Simulation summary

Crystal & Symmetry & Case & experimental value & Method & Result \\
\hline
orthorhombic lithium gold arsenide (Li2AuAs) & Cmcm & - & - & DFT-r2SCAN & theoretical band gap including spin-orbit coupling 0.00 eV \\
PtTe & R-3m & - & band gap = 0 eV (a metal, no gap) & r²SCAN+rVV10 & theoretical band gap including spin-orbit coupling 0.00 eV \\
orthorhombic iron palladium antimonide (Fe2Pd6Sb) & Fmmm & - & - & DFT-r2SCAN & theoretical band gap including spin-orbit coupling 0.00 eV \\
cubic rubidium mercury platinum bromide (Rb2HgPtBr6) & Fm-3m & - & - & r²SCAN+rVV10 & theoretical band gap including spin-orbit coupling 0.00 eV \\
AgGa0.1In0.9Te2 & I-42d & random mixed crystal & - & DFT-HSE06 & theoretical band gap including spin-orbit coupling 0.83 eV; theoretical band-gap bowing 0.07 eV \\
orthorhombic Mn-Rh-Pt compound MnRh5Pt6 & Immm & - & - & DFT-r2SCAN & theoretical band gap including spin-orbit coupling 0.00 eV \\
monoclinic Bi5Se5S2 & C2/m & - & - & r²SCAN+rVV10 & theoretical band gap including spin-orbit coupling 0.00 eV \\
triclinic Au-Al compound Au13Al2 & P-1 & - & - & DFT-r2SCAN & theoretical band gap including spin-orbit coupling 0.00 eV \\
tetragonal Nb-Fe-Pt compound Nb2FePt9 & P4/mmm & - & - & DFT-r2SCAN & theoretical band gap including spin-orbit coupling 0.00 eV \\
tetragonal Sn15PbBe8Mg8P32 & I-4 & - & - & r²SCANh & theoretical band gap including spin-orbit coupling 1.51 eV; calculated density 3.78 g/cm3; decomposition energy (negative if stable) 43 meV per atom \\
monoclinic strontium rhodium hafnium oxide (Sr2RhHfO6) & C2/m & - & - & DFT-r2SCAN & theoretical band gap including spin-orbit coupling 0.00 eV \\
orthorhombic palladium bismuth phosphide (Pd3BiP) & Imma & - & - & DFT-HSE06 & theoretical band gap including spin-orbit coupling 0.00 eV \\
rhombohedral Mg-Rh-Bi compound Mg3Rh4Bi & R-3m & - & - & DFT-r2SCAN & theoretical band gap including spin-orbit coupling 0.00 eV \\
trigonal calcium yttrium telluride (CaY2Te3) & P-3m1 & - & - & DFT-HSE06 & theoretical band gap including spin-orbit coupling 0.00 eV \\
Ba8InSn2 & Immm & - & - & DFT-r2SCAN & theoretical band gap including spin-orbit coupling 0.00 eV \\
hexagonal Rh6BaSiSb3 & P-6m2 & - & - & DFT-r2SCAN & theoretical band gap including spin-orbit coupling 0.00 eV \\
CuAu6Sb & P4/mmm & - & - & DFT-r2SCAN & theoretical band gap including spin-orbit coupling 0.00 eV \\
rhombohedral Sb2Po2S & R-3m & - & - & DFT-HSE06 & theoretical band gap including spin-orbit coupling 0.06 eV \\
Mg0.25Cd0.75Se & P63mc & random mixed crystal & - & DFT-HSE06 & theoretical band gap including spin-orbit coupling 1.94 eV; theoretical band-gap bowing 0.32 eV \\
hexagonal Ti-Ni-Ir-Al compound Ti3NiIr2Al3 & P-62m & - & - & DFT-r2SCAN & theoretical band gap including spin-orbit coupling 0.00 eV \\
cubic Np-Ni-Au compound NpNi4Au & F-43m & - & - & DFT-r2SCAN & theoretical band gap including spin-orbit coupling 0.00 eV \\
monoclinic PuNpO6Br2 & C2/m & - & - & r²SCAN+U & theoretical band gap including spin-orbit coupling 0.00 eV \\
triclinic Bi7As9O24 & P1 & - & - & r²SCANh & theoretical band gap including spin-orbit coupling 3.40 eV; calculated density 6.44 g/cm3; decomposition energy (negative if stable) 57 meV per atom \\
tetragonal Mo-Ir-Zn compound MoIr2Zn & P4/mmm & - & - & DFT-r2SCAN & theoretical band gap including spin-orbit coupling 0.00 eV \\